- TiPoO4 (Cmc2_1, No. 36): HSEsol net magnetic moment μ 0.0 μ_B/atom
- Gd2Co7B3 (P6/mmm, No. 191): r2SCAN meta-GGA net magnetic moment μ 0.1 μ_B/atom; vs lab value: saturation moment per atom 0.875 μB
- Bi2In4O9 (Pbam, No. 55): r2SCAN meta-GGA net magnetic moment μ 0.0 μ_B/atom
- Ba5Ru2O10 (C222_1, No. 20): r2SCAN meta-GGA net magnetic moment μ 0.0 μ_B/atom
- NaLi2PdCl6 (P1): r2SCAN meta-GGA net magnetic moment μ 0.1 μ_B/atom
- Tl2CuCdF6 (I4/mmm): r2SCAN meta-GGA net magnetic moment μ 0.0 μ_B/atom
- Ga16BiAs11P4 (I-42m, No. 121): r2SCANh net magnetic moment μ 0.0 μ_B/atom
- CsKNpF6 (P-31c, No. 163): r2SCAN+U net magnetic moment μ 0.3 μ_B/atom
- UAu2Al2 (Cmme): MS0 (remark: not the ground state) net magnetic moment μ 0.6 μ_B/atom
- ErAl2 (P6/mmm): HSE06 hybrid DFT net magnetic moment μ 1.0 μ_B/atom; vs lab value: ErAl2 (Fd-3m): net moment 2.57 μB/atom (in a field of 7 T along [111], at 2 K, by dc magnetometry, on a single crystal)
- Lu2Y2Zr3N8 (P4_12_12, No. 92): HSE06 hybrid DFT net magnetic moment μ 0.0 μ_B/atom
- RhSn4S8 (R-3m): r2SCAN meta-GGA net magnetic moment μ 0.0 μ_B/atom